Computed values

r²SCAN run on Ruddlesden–Popper Cr3Sr4O10, -0.8% (001) biaxial strain (remark: not the ground state) finished: calculated band gap = 0.00 eV
GGA-PBEsol run on Nb3B2 (#127) finished: calculated band gap = 0.00 eV; vs lab value: band gap 0 eV (metallic, no gap)
r2SCAN50 run on Ag2CaTe2 (#164) finished: calculated band gap = 4.12 eV
HSE run on TaTiCrO6 (#163) finished: calculated band gap = 3.48 eV
HSE run on zinc(II) oxide (#216) finished: calculated band gap = 2.40 eV; vs lab value: band gap 3.27 eV (zinc blende)
DD-r2SCANH run on hexagonal dilithium peroxide, uniaxial strain ε = -0.75% along [1-100] finished: calculated band gap = 6.60 eV; vs lab value: unstrained LiO (P63/mmc): optical gap 3.0 eV (powder, 295 K, UV/Vis diffuse reflectance)
r²SCAN run on wolfram, uniaxially strained by +1% along [111], zero transverse strain finished: calculated band gap = 0.00 eV; vs lab value: unstrained W (Im-3m): band gap 0 eV (a metal, no gap)
HSE run on NiZnMg2 (#123) finished: calculated band gap = 0.00 eV
r2SCAN+rVV10 run on Cu2Tl2KBr7 (#139) finished: calculated band gap = 0.00 eV
HSE run on C13H9AuCl3N (#2) finished: calculated band gap = 2.07 eV
HSE run on C12H18Dy2N2NiO20 (#2) (remark: 4f levels left out) finished: calculated band gap = 4.55 eV
HSE run on MgV6Cu7 (C2/m) finished: calculated band gap = 0.00 eV
r²SCAN run on RuY2GeSi (#12) finished: calculated band gap = 0.00 eV
HSE run on Sn2SiGe3 (#8) finished: calculated band gap = 0.39 eV
r2SCAN+rVV10 run on C18H26N4NiO4 (#2) finished: calculated band gap = 2.83 eV
PBEsol+DMFT run on CuAuNi2 (#119), (100) facet, 3.7 Å thick film finished: calculated band gap = 0.00 eV
HSEsol run on ordered Ga0.5Al0.5N (#59), at 4 GPa finished: calculated band gap = 3.55 eV
r²SCAN run on ordered Sc0.125Al0.875N (#8) finished: calculated band gap = 4.65 eV
HSE run on Se11S (#5) finished: calculated band gap = 1.68 eV
GGA-PBEsol run on Rh2PdSi2 (P4/mbm), (100) surface, 13.8 Å film finished: calculated band gap = 0.00 eV
HSE run on Na2Sc2PaS6 (C2/m) finished: calculated band gap = 1.59 eV
HSE run on C12H36Br8N6O2Pd3 (P-1) finished: calculated band gap = 3.04 eV
GW (G0W0@PBEsol) run on β-GaCo, +1% (111) biaxial strain finished: calculated band gap = 0.00 eV
GGA-PBEsol run on AlGaNa2O4 (#82) finished: calculated band gap = 3.46 eV